1. rhombohedral ordered Sr0.5Ca0.5O [#166]: r2SCAN slope of Eg versus pressure -5.0 meV/GPa, theoretical derivative of the band gap with respect to ln V 0.52 eV, theoretical hydrostatic deformation potential of the lowest direct gap (dE/d ln V) 0.95 eV, bulk modulus 104 GPa
2. orthorhombic CaIrB [#62], start: r²SCAN: G₀W₀@r2SCAN hot-electron lifetime at 2 eV (G0W0) 5.7 fs, electron IMFP at 2 eV (G0W0) 1.52 nm, quasihole lifetime at 2 eV from one-shot GW 3.9 fs, G0W0 hole inelastic mean free path at 2 eV 0.6 nm, electron IMFP at 5 eV (G0W0) 0.5 nm
3. La5Ru2Ge [I4/mcm]: r2SCAN ε′(633 nm) 0.99, ε2 at 633 nm 27
4. monoclinic RbNbOBr2Cl2 [#5]: r2SCAN+rVV10 distance to the convex hull 13 meV/atom, energy of cohesion 4.20 eV/atom, crystal density 3.74 g cm⁻³
5. orthorhombic In [#63]: PBEsol electronic density of states near the Fermi level (within about 0.4 eV) 0.465 states/eV per atom, direction-averaged ωp 10.09 eV, direction-averaged resistivity scaling figure of merit (ρ0λ) 7.361 10⁻¹⁶ Ω m² [expt.: In (I4/mmm): plasma energy = 10.9 eV (unrestricted Drude plus two-Lorentz fit)]
6. orthorhombic YNiGe2 [#63]: r2SCAN interband imaginary permittivity ε″ at 0.5 eV 50, interband imaginary permittivity ε″ at 0.75 eV 33, interband imaginary permittivity ε″ at 1 eV 22, interband imaginary permittivity ε″ at 1.25 eV 21, interband imaginary permittivity ε″ at 1.5 eV 17, interband imaginary permittivity ε″ at 2 eV 16
7. tetragonal MgGa2SnN4 [#121]: r2SCAN + SOC intrinsic S at T = 900 K (DOS scattering model) -876 uV/K
8. beta-Ag3VO4: r2SCAN average volume per atom 15 Å3/atom [expt.: Ag3VO4 (C2/c): volume = 14.58 Å³/atom (100 K, diffraction)]
9. YPdSn2 [P4/nmm]: r2SCAN ρλ along the worst axis 276 ×10⁻¹⁶ Ω m²
10. monoclinic La2Ir2Ga [#15]: r2SCAN mean Bader charge on lanthanum atoms 1.41 e, mean Bader charge on iridium atoms -1.39 e, mean Bader charge on gallium atoms -0.04 e
11. orthorhombic Ba2ZnHfS5 [#36]: r2SCAN+rVV10 average volume per atom 25 Å3/atom
12. monoclinic Na2TlNiO4 [#10]: r2SCAN+U oxygen 2p occupation number per atom 5.0, barycentre of the filled part of the O 2p band referenced to the Fermi energy -2.34 eV
13. rhombohedral LaFeO3 [#167]: r2SCAN net magnetization 0.8 μB/atom [expt.: LaFeO3 (orthorhombic perovskite, Pnma): saturation moment per atom = 0.0088 μB (single crystal, in a saturating field, weak ferromagnetic moment of canted antiferromagnet, bulk)]
14. rhombohedral LaAlO3 [#167], defect pair of a silicon atom occupying an aluminum lattice site and a missing lanthanum atom (Si_Al–v_La): PBE0 (remark: the host may rearrange around Si_Al–v_La(0)) pairing energy (energy cost of separating the pair) for Si_Al[+] + v_La[−] -> (Si_Al–v_La)[0] 0.21 eV
15. theta-Al2O3, defect pair of a nitrogen atom occupying an oxygen lattice site and a missing aluminum atom (N_O–v_Al): HSE06 (remark: N_O–v_Al(+4) may not be converged; N_O–v_Al can rearrange into a lower defect; v_Al(+2) can rearrange into a lower defect; the host may rearrange around v_Al(+2)) pairing energy (energy cost of separating the pair) for p-type limit, EF = Ev 6.34 eV
16. monoclinic KTlCdSe2 [#12]: r2SCAN+rVV10 formation enthalpy -0.8 eV/atom